Simulation summary

RbKMn2Br6 (space group C2/c) by r2SCAN+U+rVV10 → effective mass mn* for electrons 15° away from the c axis 0.48 mₑ, effective mass of conduction electrons along a direction inclined 15° to the reciprocal lattice vector a* 0.53 mₑ, electron effective mass along the b axis 0.58 mₑ
bcc Nb(100)/cubic ZrN(100) interface by r2SCAN+rVV10 → work of separation 4.57 J/m2, minimum distance across the interface d_min 2.19 Å, interfacial contact potential 1.63 eV
KMn3FeO8 (space group Cm) by r2SCAN+U → principal EFG component Vzz at the K site 3.35 ×10²¹ V/m², EFG asymmetry (K) 0.31, magnitude of CQ(K) 4.89 MHz, maximum potassium nuclear quadrupole resonance (NQR) frequency 2.49 MHz, principal EFG component Vzz at the Fe site 2.47 ×10²¹ V/m², EFG asymmetry (Fe) 0.07
KGaS2 (space group C2/c) by DFT (r2SCAN) → electronic dielectric constant 4.00, ε_ionic 8.61, RI 2.00, birefringence Δn 0.100, reflectance R (hν < Eg) 0.111, electronic contribution to the polarizability 11.9 Å³ per formula unit
Ti2Ru3As2 (space group R3m), Se(As), Wyckoff site 3a, (x, y, z) = (0, 0, 0.74), atomic chemical potentials minimizing the defect formation energy by r2SCAN with HSE06 band edges (remark: further charges may be stable) → ΔHf (EF = E_VBM + Eg/2) 1.48 eV
CuTe (space group P4/nmm) by r2SCAN+D4 → volume 22.8 Å3/atom [observed: CuTe (Pmmn): volume = 21.37 Å³/atom (diffraction)]
CoxMg1−xF2 (x = 0.5) (space group P4_2/mnm), random alloy by r2SCAN+U → volume 11.3 Å3/atom
Na2Te2O5 (space group C2/c), Cl on O's site, site 8f at 0.15 0.5 0.25, in the growth that favours it most by r2SCAN with HSE06 band edges → energy of formation for net charge +1 with the electron chemical potential at the VBM -0.33 eV, energy of formation for net charge -1 with the electron chemical potential at the VBM 5.56 eV
CdZnTe2 (space group P-4m2), electrons by HSE06 with spin–orbit coupling → Seebeck coefficient at 600 K and a carrier concentration of 1e+18 cm⁻³ -304 uV/K, Seebeck coefficient at 600 K and a carrier concentration of 1e+19 cm⁻³ -132 uV/K, Seebeck coefficient at 600 K and a carrier concentration of 1e+20 cm⁻³ -47 uV/K
Mn22GaB6 (space group Fm-3m) by DFT (r2SCAN) → D_calc 6.96 g/cm³, decomposition energy ΔEd (compound minus competing phases) 40 meV atom⁻¹, cohesive energy 4.01 eV atom⁻¹, DOS at EF 0.45 per eV per atom
CrRuIr2 (space group P4/mmm), lattice parameters set to NbRuIr2 values by DFT (LDA) → computed energy gap 0.00 eV
CsNa2WBr8 (space group P-1) by r2SCAN+U+rVV10 → effective mass of holes at 9° to the b-axis 1.3 mₑ, hole mass along an axis tilted 20° from [10−1] 10 mₑ, hole mass along an axis tilted 21° from [101] 31 mₑ
MgHf2P3 (space group P-3m1) by DFT (r2SCAN) → imaginary part of the interband dielectric function at 0.5 eV 9.1, imaginary part of the interband dielectric function at 0.75 eV 10, imaginary part of the interband dielectric function at 1 eV 9.7, imaginary part of the interband dielectric function at 1.25 eV 9.9, imaginary part of the interband dielectric function at 1.5 eV 12, imaginary part of the interband dielectric function at 2 eV 8.0
Ti4BBi2 (space group I4/m) by DFT (r2SCAN) → bulk modulus B 85 GPa
amorphous Zr0.69Nb0.21Ge0.05Te0.05O2.1 by r2SCAN+rVV10 (remark: a learned potential made the glass) → material density 5.29 g/cm³
Y2Cu5Zn12 (space group R-3m) by DFT (r2SCAN) → mean Bader charge on yttrium atoms 1.66 e, mean Bader charge on copper atoms -0.28 e, mean Bader charge on zinc atoms -0.16 e
BaV6O11 (space group P6_3/mmc) by r2SCANh → magnetization M 0.56 μB/atom
NaMg2VF8 (space group Cmmm) by r2SCAN+U → volume 11.7 Å3/atom
Hf3Cu4Ge2 (space group P-62m) by PBEsol with spin–orbit coupling → plasma frequency 2.3 eV, rms Fermi velocity 0.28 ×10⁶ m/s, logarithmic average phonon frequency ω_log 14 meV, root-mean-square phonon energy ħω_2 weighted by electron–phonon coupling 17 meV, λ⟨(ħω)²⟩ 86 meV², phonon energy ħω where cumulative λ(ω) reaches λ/2 15 meV
Zn2SeTe (space group I-42d) by DD-RSH-CAM → computed minimum direct band gap 2.458 eV [observed: ZnSe0.5Te0.5 (alloy, F-43m): band gap = 2.12 eV]
amorphous Se0.58Si0.25Sb0.1As0.07 by r2SCAN+rVV10 (remark: a learned potential made the glass) → vibrational specific heat (harmonic, T = 100 K) 0.215 J/(g K), vibrational specific heat (harmonic, T = 150 K) 0.263 J/(g K), vibrational specific heat (harmonic, T = 200 K) 0.292 J/(g K), vibrational specific heat (harmonic, T = 250 K) 0.310 J/(g K), vibrational specific heat (harmonic, T = 300 K) 0.322 J/(g K), vibrational specific heat (harmonic, T = 400 K) 0.335 J/(g K)
TlSmS2 (space group R-3m), electrons by r2SCAN with spin–orbit coupling → Seebeck coefficient at 900 K and a carrier concentration of 1e+18 cm⁻³ -801 uV/K, Seebeck coefficient at 900 K and a carrier concentration of 1e+19 cm⁻³ -602 uV/K, Seebeck coefficient at 900 K and a carrier concentration of 1e+20 cm⁻³ -405 uV/K, Seebeck coefficient at 900 K and a carrier concentration of 1e+21 cm⁻³ -214 uV/K
RbK2SnSb3 (space group Cm) by HISS+SOC (remark: doubtful: the gap is so narrow that the bands may be inverted) → mh* (harmonic average over directions) 0.262 mₑ
NaNbS2 (space group P6_3/mmc), at a temperature of 300 K by DFT (r2SCAN) → median speed of the phonons responsible for heat conduction along the hardest heat-flow direction 1.7 km/s, median τph (heat carriers, lowest-κ direction) 14 ps